In the gas phase, thulium has a first ionization energy of 597 kJ/mol as a free atom. The element ytterbium has a first ionization energy of 603 kJ/mol. The element lutetium has a first ionization energy of 524 kJ/mol. Hafnium has a first ionization energy of 659 kJ/mol.